First-principles data

tetragonal CsZnTlCl₄ (space group I4mm, #107) was studied in DSH, where its computed E_g (direct) equals 6.637 eV.
orthorhombic Sr₂PdO₃ (space group Immm, #71) was studied in HSE06@PBE, where its computed E_g (direct) equals 2.299 eV.
tetragonal MgC₂ (space group P4₂/mnm, #136) ((100) in-plane biaxial strain of +3%, no out-of-plane cell relaxation) was studied in rSCAN, where its computed E_g (direct) equals 3.415 eV.
Within HSE12s, orthorhombic ScAgSe₂ (space group P2₁2₁2₁, #19) is found to have a computed E_g (direct) of 1.837 eV.
Within MGGAC, triclinic C₁₀H₁₀O₄S₂ (space group P1̄, #2) (at p = 2 GPa) is found to have a computed E_g (direct) of 3.576 eV.
Within HSE06, Pd3PtAg2S6 (space group P-3m1) (at 4 GPa) is found to have a computed E_g (direct) of 1.313 eV.
monoclinic BaScAgSe₃ (space group P2₁/m, #11) was studied in TASK, where its computed E_g (direct) equals 1.575 eV.
tetragonal NaLiS (space group P4/nmm, #129) was studied in r²SCAN, where its computed E_g (direct) equals 3.960 eV.
monoclinic LiAg₂Al₃O₆ (space group C2/m, #12) was studied in HSE06, where its computed E_g (direct) equals 3.398 eV.
urea (CH4N2O) (space group P-421m) was studied in HSE12s, where its computed E_g (direct) equals 6.818 eV and its orientationally averaged effective hole mass (harmonic average) equals 4.616 mₑ. In the lab, it shows an optical gap of 6.18 eV (optical data).
Within vdW-DF2, wolframite InTaO4 (space group P2/c) (-3% uniaxial strain along [100], other dimensions held) is found to have a computed E_g (direct) of 3.977 eV.
Within DD-r²SCANH, trigonal BaTiNb₂O₈ (space group P3̄m1, #164) (uniaxially strained by +3% along [112̄0]) is found to have a computed E_g (direct) of 5.647 eV.
rhombohedral LaHBrI (space group R3m, #160) (at p = 1 GPa) was studied in r²SCAN0, where its computed E_g (direct) equals 5.428 eV.
Within BLYP+D3(BJ), CaGe4O9 (space group C2) is found to have a computed E_g (direct) of 2.683 eV.
Within LC-ωPBE+SOC, tetragonal RbNa₂TaSe₄ (space group I4̄2m, #121) (at p = 4 GPa) is found to have a computed E_g (direct) of 7.432 eV.
Within N12-SX, Hf3PtS8 (space group P-3m1) is found to have a computed E_g (direct) of 2.333 eV and an orientationally averaged effective hole mass (harmonic average) of 1.270 mₑ.
orthorhombic ZnAgAsO₄ (space group Cmcm, #63) was studied in r²SCAN+D3(BJ), where its computed E_g (direct) equals 1.889 eV.
Within HSE06, enargite-type Cu₃PS₄ (-1% (010) biaxial strain) is found to have a computed E_g (direct) of 2.442 eV.
Within DD-PBE0, tetragonal BeCdO₂ (space group I4̄2d, #122) (uniaxially strained by -1% along [100]) is found to have a computed E_g (direct) of 3.330 eV.
triclinic PdS₆Br₂ (space group P1̄, #2) (uniaxially strained by +0.5% along [001]) was studied in HSE06, where its computed E_g (direct) equals 1.957 eV.
Within B3PW91, P2-NaCoO₂ (space group P6₃/mmc, #194) ([11̄00]–[0001] shear strain: +1.5%) is found to have a computed E_g (direct) of 4.130 eV.
Within RS-DDH, cubic perovskite PbTiO₃ is found to have a computed E_g (direct) of 2.574 eV and a 50th-percentile optical transition energy of 6.428 eV.
Within HSE06+D3, monoclinic C₆Cl₂N₄S₂ (space group P2₁/c, #14) (at p = 2 GPa) is found to have a computed E_g (direct) of 1.875 eV and an orientationally averaged effective hole mass (harmonic average) of 3.006 mₑ.
hexagonal CaO (space group P6₃/mmc, #194) was studied in M06-SX, where its computed E_g (direct) equals 4.414 eV. As measured, CaO (NaCl structure, Fm-3m) has a smallest direct gap of 6.88 eV (2 K, at X).
Within PBEsol, Cs2Pt (space group Fm-3m) is found to have a computed E_g (direct) of 1.593 eV.
Within N12-SX, HfS2 (space group Fd-3m) is found to have a computed E_g (direct) of 1.436 eV.
rhombohedral HgZn₄SeTe₄ (space group R3m, #160) was studied in r²SCAN+SOC (remark: doubtful: the gap is so narrow that the bands may be crossed or inverted), where its computed E_g (direct) equals 0.122 eV.
chalcopyrite ZnGeP₂ ((110) in-plane biaxial strain of +1%, no out-of-plane cell relaxation) was studied in HSEsol+SOC, where its computed E_g (direct) equals 1.971 eV, its ΔE vs. the undeformed cell equals 2.644 meV/atom and its mean in-plane stress (negative in compression) equals 2.114 GPa. Measurements on unstrained ZnGeP2 (chalcopyrite, I-42d) find a smallest direct gap of 2.37 eV (300 K, A transition, pseudodirect material).
Within HSE06+D3(BJ), monoclinic In₂Ga₂S₃Se (space group Cm, #8) ((100) in-plane biaxial strain of +3%, no out-of-plane cell relaxation) is found to have a computed E_g (direct) of 1.295 eV, a ΔE vs. the undeformed cell of 15.38 meV/atom and a mean in-plane stress (negative in compression) of 3.240 GPa.
Within SCAN0, monoclinic BiSbTe₂Se₂ (space group Cm, #8) is found to have a computed E_g (direct) of 1.675 eV.
Within HSE06, monoclinic Nb₂PbO₆ (space group C2/c, #15) is found to have a computed E_g (direct) of 4.004 eV.
Within HISS, Sc2In2AlN5 (space group C2/m) is found to have a computed E_g (direct) of 3.378 eV.